Q: What does r²SCAN give for intermetallic Pd₆Cu₂Ga (Fmmm, No. 69)?
A: The volume is 14.0 Å³ per atom.

Q: What does r²SCAN give for CuAu-type CuGaSe₂?
A: The volume is 21.8 Å³ per atom.
In the lab, CuGaSe2 (I-42d) shows a volume of 21.76 Å³/atom (293 K, diffraction).

Q: What does SCAN+rVV10 give for TiNb2B6 (R-3m)?
A: The volume is 9.0 Å³ per atom.

Task: estimate the r²SCAN result for intermetallic HfNi₆Ga (P4/mmm, No. 123).
Answer: volume 11.8 Å³ per atom

Task: estimate the EAM (force field) result for intermetallic Co₂Pd₂Ni₃ (R3m, No. 160).
Answer: volume 12.3 Å³ per atom

Q: What does r²SCAN give for Ga₃AlN₂As₂ (Fmm2, No. 42)?
A: The volume is 16.2 Å³ per atom.

Q: What does r²SCAN give for manganese titanium sulfide (MnTi₄S₈) (C2/m, No. 12)?
A: The volume is 18.7 Å³ per atom.

Task: estimate the LDA result for IrAu7 (Fm-3m).
Answer: volume 16.5 Å³ per atom

Q: What does PBEsol give for uranium chromium carbide (UCr₄C₄) (I4/m, No. 87)?
A: The volume is 10.2 Å³ per atom.

Q: What does r²SCAN give for PrThCo2C2 (P-4m2)?
A: The volume is 16.9 Å³ per atom.

Q: What does CHGNet 0.3.0 (machine-learned potential) give for strontium nickel oxide (SrNi₄O₈) (R-3m, No. 166)?
A: The volume is 13.0 Å³ per atom.

Q: What does Stillinger-Weber (force field) give for Hg3Zn2Te5 (Imm2)?
A: The volume is 31.5 Å³ per atom.

Task: estimate the rigid-ion Morse (force field) result for ordered Zn₀.₅Mg₀.₅O (Pmmn, No. 59).
Answer: volume 9.3 Å³ per atom

Q: What does r²SCAN give for sodium beryllium phosphide (NaBeP) (P6₃/mmc, No. 194)?
A: The volume is 17.1 Å³ per atom.

Q: What does r2SCAN+SOC give for Nb₄C₃P (R-3m, No. 166)?
A: The volume is 12.5 Å³ per atom.

Task: estimate the PET-OMAD-S+D3(BJ) (machine-learned potential) result for SiGe₄C₃ (I-42m, No. 121).
Answer: volume 13.7 Å³ per atom